First-principles data

Calculations on Cl_{O} in tin(II) hydrogen phosphate (SnHPO₄) [P2₁/c, No. 14] (position 4e, fractional coordinates 0.49, 0.08, 0.77, with the crystal's decomposition phases as atomic reservoirs) with r2SCAN+rVV10 with HSE06 band edges yield an energy of defect formation with the Fermi level at the gap centre of 1.70 eV.

With HSE06, we obtain for Pt_{Ni} (site 3 of 3) in Ni₅Pd [P-3m1, No. 164] (5% Pt substitution) an electronic density of states near the Fermi level (within about 0.4 eV) of 0.356 states/eV per atom, a spin polarization P close to the Fermi level of -29.31 %, a total spin magnetic moment of the cell of 19.6 Bohr magnetons and a maximum site-projected spin moment of 1.223 Bohr magnetons.

Calculations on Bi2SiO5 [Cmc21] with HSE06 yield a calculated bandgap energy of 4.1 eV.

Calculations on BiI₂Cl [C2/m, No. 12] with r2SCAN+rVV10 yield a formation enthalpy of -0.7 eV/atom.

Calculations on CaSnH₁₂P₆O₁₂ [R-3, No. 148] with r2SCAN+rVV10 yield a me* of 4.00 m₀.

Calculations on ZnCdTe₂ [P3m1, No. 156] with HSE06 yield a calculated minimum direct energy gap of 1.69 eV, a calculated energy gap including spin-orbit interaction of 1.38 eV and a calculated minimum direct band gap with spin-orbit coupling of 1.38 eV.

Calculations on NbTbBa₂O₆ [I4/m, No. 87] with r2SCAN (remark: 4f levels left out) yield a bandgap pressure coefficient αP of 19.0 meV/GPa, a calculated ∂Eg/∂(ln V) of -2.73 eV, a calculated V(∂Eg^dir/∂V) of -3.00 eV and a bulk modulus of 144 GPa.

With SevenNet-0 (machine-learned potential), we obtain for Ga₅N₂As₂Sb [R3m, No. 160] (under biaxial strain of -1% in the (0001) plane) an atomic volume of 20 A^3/atom.

Calculations on TlK₃Cs₂Br₆ [C2/m, No. 12] with r2SCAN+rVV10 yield an electron density-of-states effective mass of 1.0 m₀, an effective DOS Nc (T = 300 K) of 2.6e+19 cm^-3, a gap to the next-higher conduction band of 0.40 eV, a hole effective mass mh* of 3.8 m₀, a hole DOS mass mdh of 4.4 m₀ and a valence band effective density of states Nv at 300 K of 2.3e+20 cm^-3.

Calculations on Pd10CdIn [C2/m] with HSEsol yield a calculated bandgap energy of 0.0 eV.

Calculations on fluorite-type In₂Pt with r2SCAN yield a calculated energy gap including spin-orbit interaction of 0.00 eV.

With r2SCAN+rVV10, we obtain for cubic Cu₃NbS₄(100) on orthorhombic Gd₃NbO₇(010) a shortest film–substrate distance of 1.96 Å.

Calculations on SrHfTeO6 [P-31c] with r2SCAN yield an unsigned quadrupole coupling constant (QCC) of Hf of 1571 MHz, a position of the highest-frequency peak in the hafnium NQR spectrum of 337 MHz, an electric field gradient (EFG) Vzz at tellurium nuclei of 0.92 ×10²¹ V/m², an asymmetry parameter of the electric field gradient at Te of 0.00, an electric field gradient (EFG) Vzz at oxygen nuclei of 9.98 ×10²¹ V/m² and an asymmetry parameter of the electric field gradient at O of 0.16.

With r2SCAN+rVV10, we obtain for the (100) surface of Cd₇MgTe₈ [F-43m, No. 216] a specific surface energy of 0.5 J m⁻².

Calculations on PbSnSi₆C₄Ge₄ [Amm2, No. 38] with HSE06 (remark: doubtful: it includes the strain energy of another functional's geometry) yield a formation enthalpy of 0.4 eV/atom.

When Lu4Ba3O9 (R3) is measured, the band gap is 5.64 eV (powder, diffuse reflectance). With r2SCAN, we obtain for Lu₄Ba₃O₉ [R3, No. 146] a calculated bandgap energy of 4.0 eV.